ScInBiO2 in I4mm was studied in r²SCAN (remark: without LO-TO splitting), where its highest Γ-point phonon frequency equals 559 cm-1. Within PET-OMat-S (machine-learned potential), Tm2PdPtBi2 in P-4m2 (remark: without LO-TO splitting) is found to have a highest Γ-point phonon frequency of 139 cm-1. Within PBEsol, CaLaAuCu in F-43m (remark: without LO-TO splitting) is found to have a highest Γ-point phonon frequency of 177 cm-1. Within PET-OMat-S+D3(BJ) (machine-learned potential), LiTiRuSb in F-43m (remark: without LO-TO splitting) is found to have a highest Γ-point phonon frequency of 422 cm-1. Measurements on unstrained Al4C3 (R-3m) find a highest zone-centre phonon of 864.4 cm⁻¹ (powder, Raman). rhombohedral Al4C3 ([0001]–[11-20] shear strain: +5.4%) was studied in PBEsol0 (remark: without LO-TO splitting), where its highest Γ-point phonon frequency equals 899 cm-1. Sc3In in P6_3/mmc (cell parameters taken from Ti3In) was studied in HSE06 (remark: without LO-TO splitting), where its highest Γ-point phonon frequency equals 336 cm-1. Within LDA, SiSSe in Ima2 (remark: doubtful: it relaxed to a cell whose proportions differ from the given one's by over 8%; without LO-TO splitting) is found to have a highest Γ-point phonon frequency of 582 cm-1. SmRuSi in P4/nmm was studied in r²SCAN (remark: without LO-TO splitting), where its highest Γ-point phonon frequency equals 348 cm-1. In experiments on TbAsO4 (I41/amd), the highest zone-centre phonon is 888 cm⁻¹ (polarised Raman). Within r²SCAN, TbAsO4 in I41/amd (remark: without LO-TO splitting) is found to have a highest Γ-point phonon frequency of 887 cm-1. BaAl2TiO6 in I-42m was studied in MACE-MPA-0 (machine-learned potential) (remark: without LO-TO splitting), where its highest Γ-point phonon frequency equals 755 cm-1. famatinite-type Cu3AsSe4 ([110]–[001] shear strain: +3%) was studied in r²SCAN (remark: without LO-TO splitting), where its highest Γ-point phonon frequency equals 229 cm-1. Within r²SCAN+rVV10, SrCaZnSb2 in Cmc2_1 (remark: without LO-TO splitting) is found to have a highest Γ-point phonon frequency of 243 cm-1. Within r²SCAN+rVV10, Bi3PS3 in P21/m (remark: has imaginary modes; without LO-TO splitting) is found to have a highest Γ-point phonon frequency of 311 cm-1. Within HSE06, Ti2NiAu in P4mm (remark: without LO-TO splitting) is found to have a highest Γ-point phonon frequency of 314 cm-1. MoNi5 in Cmmm (at 4 GPa) was studied in r²SCAN (remark: without LO-TO splitting), where its highest Γ-point phonon frequency equals 282 cm-1. Within r²SCAN, AlSiP in R3m (remark: without LO-TO splitting) is found to have a highest Γ-point phonon frequency of 500 cm-1.